First-principles data

Compound & Symmetry & Theory & Atomic volume [Å³ per atom] & experiment \\
\hline
HfIr2 & C2/m & r²SCAN & 16.0 & - \\
NiPdIn$_{2}$ & Pmm2, orthorhombic & SevenNet-0 (machine-learned potential) & 16.8 & - \\
AgCd$_{2}$IO$_{6}$ & R3, rhombohedral & r²SCAN & 13.5 & - \\
MgMnGe & Pnma & r²SCAN & 17.5 & MgMnGe (P4/nmm): volume = 17.14 Å³/atom (diffraction) \\